Calculated properties

Calculations on TaTi2Pb27O33 (P1) with r2SCAN+rVV10 yield a volume of 18.0 Å³ per atom.
Calculations on Pd5BaSb3 (Cmcm) with r2SCAN yield a volume of 21.7 Å³ per atom.
With r2SCAN, we obtain for Pt2Al3Si (Pn-3m) a volume of 16.7 Å³ per atom.
Calculations on ordered CaSn0.5Ge0.5N2 (I-42m) with r2SCAN yield a volume of 15.1 Å³ per atom.
With SG4, we obtain for PtAu (P4/nmm) a volume of 15.9 Å³ per atom.
Calculations on Mo3Re2V2 (C2/m) with SCAN+rVV10 yield a volume of 14.5 Å³ per atom.
With revTPSS, we obtain for RuO2 (ruthenium oxide) (Pa-3) a volume of 9.5 Å³ per atom. Experiment gives RuO2 (P42/mnm) a volume of 10.45 Å³/atom (diffraction).
Calculations on Ag2BaAs2 (I4/mmm) with PBEsol yield a volume of 22.6 Å³ per atom. As measured, Ag2BaAs2 (I4/mmm) has a volume of 23.02 Å³/atom (295 K, diffraction).
Calculations on BiFr4AsP4 (Fmm2) with PET-MAD-S 1.6 (machine-learned potential) yield a volume of 41.0 Å³ per atom.
With r2SCAN-L, we obtain for zinc-blende magnesium selenide a volume of 25.9 Å³ per atom.
With r2SCAN, we obtain for Li3TaO4 (trilithium tantalate) (P2/c) a volume of 9.3 Å³ per atom. When Li3TaO4 (P2/c) is measured, the volume is 9.40 Å³/atom (diffraction).
With MACE-MPA-0 (machine-learned potential), we obtain for Ba6Se3TeS2 (C2/m) a volume of 37.1 Å³ per atom.